Computed values

YCoRu2Ga4 in R-3m by r²SCAN → n(Ga 4s) per atom summed over filled states 1.0, occupied Ga 4s band center relative to the Fermi level -7.15 eV, n(Ga 4p) per atom summed over filled states 2.1, occupied Ga 4p band center relative to the Fermi level -3.61 eV
Ni5Ir in Cmmm by r²SCAN → DOS at EF with SOC 1.15 per eV per atom, atomisation energy per atom including spin-orbit effects 4.86 eV/atom
zircon-type ZrSiO4 in I4_1/amd, Co interstitial migration, q=+3 by r²SCAN (remark: At the highest saddle the closed shell isn't the lowest electronic state; If the spin changes on the way, to 4 unpaired electrons, the barrier in r2SCAN could be as low as 1.07 eV; If the spin changes on the way, to 4 unpaired electrons, the barrier in HSE06 could be as low as 0.86 eV; If the spin changes on the way, to 2 unpaired electrons, the barrier in r2SCAN in the smaller cell could be as low as 1.23 eV) → energy barrier for migration along [0 0 1] 1.95 eV, 3D migration energy Em (upper bound) 3.92 eV
stannite-type Cu2CdGeTe4, neutral v_Cd, cadmium-rich environment by r2SCAN+rVV10 → E_form 1.20 eV
Cs2IrOCl5 in Cmcm by time-dependent r2SCAN → main EELS peak energy (TDDFT) 22.7 eV
ZnHg2TeSe2 in Cmc2_1 by r²SCAN → density 7.163 g/cm^3, mean NN distance 2.559 Å, lattice constant a 12.90 Å, lattice parameter b 7.545 Å, lattice parameter c 7.163 Å, average nearest-neighbor distance around Te (CN = 4) 2.734 Å
La3BO3N2 in Pnma, hole-type charge carriers by r2SCAN + spin-orbit coupling → absolute Seebeck coefficient S(T = 900 K) at doping level N = 1e+18 cm⁻³ 716 uV/K, absolute Seebeck coefficient S(T = 900 K) at doping level N = 1e+19 cm⁻³ 519 uV/K, absolute Seebeck coefficient S(T = 900 K) at doping level N = 1e+20 cm⁻³ 323 uV/K, absolute Seebeck coefficient S(T = 900 K) at doping level N = 1e+21 cm⁻³ 140 uV/K
KMoO3(IO3) in P21/c by r2SCAN shifted to the HSE06 gap → energy at which direct absorption first reaches 1 per micrometre 4.44 eV, calculated energy difference ΔE (absorption onset minus band gap) 0.09 eV, energy at which direct absorption first reaches 10 per micrometre 4.67 eV, direct optical absorption coefficient α at λ = 589 nm 0.00 per μm, maximum theoretical PV efficiency for a 0.5-micrometer-thick absorber (direct absorption only) 0.0 %
filled skutterudite GdFe4P12 by r²SCAN → Gd 5d PDOS at EF (states/eV/Gd atom) 0.050, Gd 4f PDOS at EF (states/eV/Gd atom) 0.041, Fe 3d PDOS at EF (states/eV/Fe atom) 0.68, P 3p PDOS at EF (states/eV/P atom) 0.14
BaGaF5 in P2_12_12_1, Mg_Ga by r2SCAN with HSE06 band edges (remark: further charges may be stable) → unpaired-electron count n_unp at a net charge of 0 1, unpaired-electron count n_unp at a net charge of -1 0.00
Sr2Au3Al5 in Ibam by r²SCAN → shear modulus μ 34.9 GPa, Young's modulus 90.9 GPa, Poisson's ratio 0.30, density 7.05 g/cm^3, K 76.0 GPa, universal anisotropy 0.38
ZrCrMn in Imma by r²SCAN → elastic tensor component C11 216 GPa, elastic tensor component C12 15.0 GPa, elastic tensor component C13 43.9 GPa, elastic tensor component C22 223 GPa, elastic tensor component C23 44.0 GPa, elastic tensor component C33 131 GPa
Fe5Ni3 in Cmmm by r²SCAN → magnetization 2.10 T, spin polarization at the Fermi level -58 %; vs observed: Fe0.625Ni0.375 (alloy): saturation moment per atom 1.914 μB (2 K, mean moment, mainly fcc)
Cd2MnPaO6 in P-1 by HSE06 → maximum absolute local magnetic moment on Mn (atomic-sphere integration) 3.37 μ_B
Fe3Pd5 in Cmmm, spin-paired calculation by PBEsol → density of states within about 0.4 eV of the Fermi energy 2.131 states/eV per atom, E − EFM (reference started ferromagnetic) 955.2 meV per Fe atom
NiCrTeO6 in P-31c by HSE06 → calculated lowest direct bandgap 1.87 eV
Sn3SeTe2 in I4/mmm, at 3 GPa by r²SCAN → lattice constant a 4.349 Å, lattice parameter c 18.40 Å, density 6.588 g/cm^3, mean NN distance 3.013 Å, ⟨d⟩ from the Sn site to its 6 NNs 3.074 Å
ZnO in P63mc, (21-30) surface, ending in ZnO over Zn2O2, from the bulk band edges by HSE06 → surface electron affinity 4.49 eV; vs observed: ZnO (wurtzite, P63mc): surface electron affinity 4.35 eV
CsTm(SeO3)Cl2 in P2_1/c by r²SCAN → elastic tensor component C44 4.5 GPa, elastic tensor component C55 7.5 GPa, elastic tensor component C66 16.0 GPa, elastic tensor component C15 0.4 GPa, elastic tensor component C25 1.3 GPa, elastic tensor component C35 4.5 GPa
Zn3Ta2Se3 in Pmc2_1, wavelength: 555, thickness: 200 by r²SCAN → lowest of the three principal plasma energies 0.32 eV, second-largest principal plasma energy ħω_p as a fraction of the largest 0.87, reflectivity R(λ = 555 nm) 31 %, LSPR quality factor −ε′/ε″ (λ = 555 nm) 0.00, lightness L* 63, CIELAB a* 0.00
K2S (111)/Ge (111) junction by r2SCAN+rVV10 with HSE06 band edges → valence band offset (film relative to the substrate) -1.77 eV, conduction band offset (film relative to the substrate) 0.919 eV
Y2TeSeF2 in C2/m by DD-RSH-CAM → calculated electronic band gap 1.94 eV
Ag2Ga2TeSe3 in C2, v_Se, 4c site (0.25, 0.23, 0.29), most favorable growth conditions for this defect by r2SCAN+rVV10 with HSE06 band edges → formation energy in the +2 charge state with the Fermi level at the valence band maximum 1.16 eV, formation energy in the +1 charge state with the Fermi level at the valence band maximum 2.15 eV, formation energy in the 0 charge state with the Fermi level at the valence band maximum 1.55 eV, formation energy in the -1 charge state with the Fermi level at the valence band maximum 2.60 eV, formation energy in the -2 charge state with the Fermi level at the valence band maximum 4.00 eV
SnRu2Se4 in P2_1 by r2SCAN+rVV10 → formation energy from the elements -0.42 eV/atom
MgCd2Zn3S6 in P3m1, (11-20)-plane biaxial strain: +2% by GLLB-SC → mh* (harmonic average over directions) 0.661 m0
chalcopyrite zinc silicon diarsenide by r²SCAN → Pugh ratio (K/G) 1.58, longitudinal sound velocity 5.49 km s⁻¹, vt 3.22 km s⁻¹, average elastic wave velocity vm 3.57 km s⁻¹, θD 382 K, minimum lattice thermal conductivity 0.86 W/m·K; vs observed: Debye temperature 346.6 K (chalcopyrite, calorimetric, extrapolated to 0 K, heat capacity)
BaAu5 in P6/mmm by r²SCAN → product of resistivity and electron mean free path along the least favourable axis 17.6 ×10⁻¹⁶ Ω m²
BaSr2In2O6 in I4/mmm by r²SCAN → effective hole mass parallel to the ab plane 0.63 m0
LaAgOSe in P4/nmm by r²SCAN → shear modulus μ 36 GPa, Young's modulus 93 GPa
Sc2PdCuGa4 in Amm2 by r²SCAN → temperature coefficient of resistivity at 300 K 0.36 % per K, specific electrical resistance at 77 K 4.4 μΩ cm, ρ_wire (8 nm, 300 K, best of three axes) 41 μΩ cm, current-weighted electron mean free path at 300 K 10 nm, Drude scattering time τ at 300 K 15 fs, κe (Wiedemann–Franz, 300 K) 26 W/m·K
Cu9S5 in R-3m by r2SCAN+rVV10 → atomic volume 14.5 Å3/atom; vs observed: volume 15.33 Å³/atom (diffraction)
RbIrTeO6 in P312 by r²SCAN → mean local plus induced spin moment per Ir atom 2 μ_B